Simulation summary

- CaAg2ZnIn [Imm2]: r²SCAN second-order elastic constant C11 51.5 GPa, second-order elastic constant C12 50.5 GPa, second-order elastic constant C13 56.6 GPa, second-order elastic constant C22 87.4 GPa, second-order elastic constant C23 56.5 GPa, second-order elastic constant C33 95.7 GPa
- SrIr2Al10 [Cmcm]: r²SCAN atomic volume 17 Å3/atom
- CoMoN2 [P63/mmc], on the lattice of CdMoN2: optB88-vdW+SOC electronic DOS in a window of about ±0.2 eV centered on the Fermi energy 0.639 states/eV per atom, largest atomic spin magnetic moment 2.360 μB, maximum on-site orbital magnetic moment (absolute value) 0.147 μB
- TlY2PuO8 [Cmmm]: r²SCAN hull distance 91 meV/atom, cohesive energy of the solid 5.67 eV per atom, ρ_calc 7.15 g/cc, formation energy per atom including spin-orbit coupling -2.697 eV per atom
- La8Au2Al [Imm2]: r²SCAN imaginary part of the interband dielectric function at 3 eV 8.8, imaginary part of the interband dielectric function at 5 eV 5.4
- phenanthrene (C14H10): rVV10 (remark: without LO-TO splitting) ω_max(Γ) 3129 1/cm [measured: highest zone-centre phonon = 3088 cm⁻¹ (295 K, Raman scattering)]
- NiGa2S4 [C2]: r²SCAN shifted to the HSE06 gap b-axis refractive index at 589 nm 2.53, index of refraction at 589 nm for light polarized 30° from the c-axis 2.56, 589 nm refractive index along an indicatrix axis inclined at 53° to a 2.70
- C2MgN2S2 [P21/c]: HSE06+D3(BJ) min. optical phonon freq. at Γ (imag. as negative) 10.30 1/cm
- SrZn2P2 [P-3m1]: HSE06+D3 calculated electronic band gap 1.4 eV [measured: band gap = 1.7 eV (powder, diffuse reflectance)]
- V2Te2O9 [P21/c], Si_V defect, site 4e at 0.29 0.54 0.26: HSE06 transition level ε(0/-) measured from the VBM 0.97 eV, transition level ε(0/-) measured down from the CBM 2.26 eV
- Ni9Cu3Ge10Si2 [Pm]: GGA-PBEsol ρ_calc 7.82 g/cc, signed distance to the hull of all other phases (positive above) 47 meV/atom, electronic density of states at the Fermi level N(EF) 0.35 per eV per atom
- Y6SeO12 [R-3], at 600 K: r²SCAN cutoff frequency for 50% of the phonon heat transport in 100 nm grains 76 1/cm, cutoff frequency for 90% of the phonon heat transport in 100 nm grains 223 1/cm
- Ru6ZnSi5 [Immm], (100) surface plane, outermost layer Ru6ZnSi5, subsurface Ru6ZnSi5: r²SCAN electron work function 4.8 eV
- C15H8Br2O3 [P-1]: r²SCAN+rVV10 shifted to the HSE06 gap 589 nm refractive index along an indicatrix axis inclined at 14° to a 1.57, refractive index at 589 nm for light polarized at 19° to b 2.02, index of refraction at 589 nm for light polarized 15° from the c-axis 2.48
- La2Mg16Bi [R3m]: r²SCAN maximum ρλ over the transport axes 35.2 ×10⁻¹⁶ Ω m²
- Mo2Ta2S5Te3 [P3m1]: HSE06 calculated electronic band gap 0.0 eV
- RbLuF4 [Cmcm]: r²SCAN electron density-of-states effective mass 0.57 m₀, conduction-band effective DOS at room temperature 1.1e+19 cm^-3, energy separation to the next conduction band 1.68 eV, hole effective mass mp* 34 m₀, m*_DOS,h 23 m₀, effective DOS Nv (T = 300 K) 2.8e+21 cm^-3
- cubic ZrO2(110) with a ferroelectric orthorhombic HfO2(110) overlayer: r²SCAN+rVV10 ideal work of separation 3.76 J/m2, minimum distance across the interface d_min 2.12 angstrom, interface dipole 0.42 eV
- MgCd2Hg2Se5 [C2221]: HSE06 E_form -0.7 eV per atom
- HfZr3Al4 [Cm]: GGA-PBEsol bulk modulus K 117 GPa
- Ba0.6Ti0.4O1.4/GaN heterojunction: r²SCAN with hybrid band edges (remark: a learned potential made the glass) valence band discontinuity (barrier for holes) 0.675 eV
- BaAg6F12 [R-3m], (0001) surface plane, outermost layer BaAg6F12, subsurface BaAg6F12: r²SCAN electron work function 5.8 eV
- Ba2CeSbO6 [C2/m]: r²SCAN+U number of electrons in occupied 5s states per Sb atom 0.7, occupied Sb 5s band center relative to the valence band maximum -9.91 eV, number of electrons in occupied 5p states per Sb atom 1.1, occupied Sb 5p band center relative to the valence band maximum -6.76 eV, number of electrons in occupied 2p states per O atom 5.0, occupied O 2p band center relative to the valence band maximum -4.52 eV
- Dy2CuAu [Fm-3m], +4.5% shear strain between [110] and [001]: WC magnetization M 2.4 μB per atom